C11H11N3S2 (P-1) by r²SCAN+rVV10 → E_f 0.00 eV per atom
hexagonal Y2CTe (P63/mmc, hexagonal) by Boltzmann equation in the hybrid HSE06 → proportion of lattice thermal conductivity due to interband phonon tunnelling at 300 K (Boltzmann transport, HSE06) 3.49 %, average phonon linewidth-to-frequency ratio at 300 K from the Boltzmann transport equation with HSE06 2.43 %
trigonal Si3Ge2Sn (P3m1, trigonal) by r2SCAN → volume per atom 23.2 A^3/atom
SrPd2Bi2 (P21/m) by r²SCAN+rVV10 → volume per atom 25.1 A^3/atom
monoclinic PHSF2 (P21/c, monoclinic) by r²SCAN+rVV10 → electron effective mass along the b axis 0.47 mₑ, m_e* at 4° from c 1.3 mₑ, conduction-band effective mass 4° off the bc-plane normal 8.5 mₑ
MgPdAu6 (P-6m2) by r2SCAN → imaginary dielectric function ε_2 (interband only) at 3 eV 8.2, imaginary dielectric function ε_2 (interband only) at 5 eV 4.7
tetragonal GaAlSe5 (I-4, tetragonal) by LDA+SOC (remark: doubtful) → electron effective mass 0.20 mₑ
tetragonal Ni2MnTa (P4/mmm, tetragonal) by r2SCAN → net spin moment 0.47 μB/atom
KAmMo2O8 (C2/c) by r2SCAN → theoretical band-gap energy 0.69 eV
cubic NpUAc2N6 (Fm-3m, cubic) by r2SCAN → nearest-neighbour Np–N distance 2.14 Å, nearest-neighbour U–N distance 2.15 Å, nearest-neighbour Ac–N distance 3.03 Å
cubic ordered In0.25Al0.75As (P-43m, cubic), point defect As_i, defect formation energy minimized over growth conditions by r²SCAN with HSE06 band edges (remark: further charges may be stable) → formation energy (E_F = E_g/2) 3.16 eV
cubic Laves phase Co2Hf by OFR2 → volume per atom 13.2 A^3/atom [observed: volume = 13.68 Å³/atom (diffraction)]
Ca2Mg5Pt3 (Cmc21) by r2SCAN → average Bader charge of Ca 1.36 e, average Bader charge of Mg 1.36 e, average Bader charge of Pt -3.18 e
orthorhombic Pd4Eu3P4 (Pmmm, orthorhombic) by r2SCAN → average Bader charge of Eu 1.44 e, average Bader charge of Pd -0.40 e, average Bader charge of P -0.69 e
orthorhombic Fe2RuIrSr2Ge4 (C222, orthorhombic) by PBEsol+DMFT → theoretical band-gap energy 0.00 eV
tetragonal Hg3CuRb4F12 (I4/mmm, tetragonal) by r2SCAN → E_f -2.21 eV per atom
zircon-type scandium vanadate (I41/amd, tetragonal), point defect Sc_i by HSE06 (remark: further charges may be stable) → (2+/3+) level relative to the valence band maximum 2.44 eV, (2+/3+) level's depth below the conduction band minimum 1.81 eV, (+/2+) level relative to the valence band maximum 2.99 eV, (+/2+) level's depth below the conduction band minimum 1.25 eV
monoclinic Al3Pd4La (C2/m, monoclinic), under biaxial strain of -1% in the (0001) plane by r2SCAN → average DOS within approximately ±0.2 eV of the Fermi level 0.448 states/eV per atom, energy difference ΔE with respect to the unstrained lattice 2.361 meV/atom, average in-plane normal stress (+ tensile, − compressive) -2.173 GPa
monoclinic NpAgTl2Cl8 (P2/m, monoclinic) by r²SCAN+U → largest sphere-integrated spin magnetisation 2.87 μ_B
BiCdO2At (P21/m) by r²SCAN shifted to the HSE06 gap + spin-orbit coupling → theoretical absorption onset relative to the band gap 0.36 eV, E_onset (direct absorption, α = 10/μm) 2.84 eV, direct optical absorption coefficient α at λ = 589 nm 2.3 per μm, maximum theoretical PV efficiency for a 0.5-micrometer-thick absorber (direct absorption only) 18.0 %
cubic TiMg7 (Fm-3m, cubic) by r2SCAN → largest sphere-integrated spin magnetisation 1.68 μ_B
monoclinic AgTl3S2 (C2/m, monoclinic) by r²SCAN+rVV10 shifted to the HSE06 gap → refractive index extrapolated to infinite wavelength 3.16, electronic part of the relative permittivity (ε_el) 10.0, real refractive index (589 nm) 3.96, long-wavelength birefringence 0.241, birefringence value (Δn) at λ = 589 nm 0.696, E_onset (direct absorption, α = 1/μm) 1.67 eV
rhombohedral CNH6F (R3m, rhombohedral), under biaxial strain of +1.5% in the (0001) plane by PBEsol+D3(BJ) → volume per atom 8.1 A^3/atom
orthorhombic Mg2AsN3 (Cmc21, orthorhombic), point defect Mo_As by HSE06 → (0/+) level relative to the valence band maximum 2.20 eV, (0/+) level's depth below the conduction band minimum 1.91 eV, (-/0) level relative to the valence band maximum 3.79 eV, (-/0) level's depth below the conduction band minimum 0.31 eV
trigonal SnTiGeO6 (P-31c, trigonal), 300 K by r2SCAN → phonon thermal conductivity 16 W m-1 K-1, isotope-pure lattice thermal conductivity (LTC) 16 W m-1 K-1, κ_ph with boundary scattering for 100 nm grains 8.3 W m-1 K-1, lattice thermal diffusivity 5.5 mm²/s, isochoric heat capacity Cv 2.85 MJ/(m³ K), mode-heat-capacity-weighted average anharmonic linewidth as a percentage of frequency 1.5
orthorhombic TiFeBiPbO6 (Imm2, orthorhombic) by r²SCAN+U → electron DOS mass m_de 1.4 mₑ, conduction band effective density of states N_c at 300 K 4e+19 per cm³, ΔE to next CB (same spin) 0.12 eV, effective mass of holes 0.81 mₑ, hole DOS effective mass 1.5 mₑ, effective valence band density of states (300 K) 4.7e+19 per cm³
monoclinic Rb4As2S5 (Cm, monoclinic) by r²SCAN+rVV10 → nearest-neighbour As–S distance 2.22 Å, nearest-neighbour Rb–S distance 3.22 Å
double perovskite BiLaSr2O6, electrons as charge carriers by r²SCAN + spin-orbit coupling → S at carrier concentration 1e+18 cm⁻³ and T = 600 K -571 uV/K, S at carrier concentration 1e+19 cm⁻³ and T = 600 K -376 uV/K, S at carrier concentration 1e+20 cm⁻³ and T = 600 K -206 uV/K, S at carrier concentration 1e+21 cm⁻³ and T = 600 K -88 uV/K
CrNi5Rh2 (Pbam) by r2SCAN → E_f 0.00 eV per atom
monoclinic MnK2I2Br4 (C2/m, monoclinic) by r²SCAN+U+rVV10 → N(E_F) including spin-orbit coupling 0.11 per eV per atom
orthorhombic Rh3Fe3V2 (Pmmm, orthorhombic) by r2SCAN → density of electronic states at ε_F 0.75 per eV per atom
WMnPd14 (P4/mmm) by r2SCAN → net spin moment 0.29 μB/atom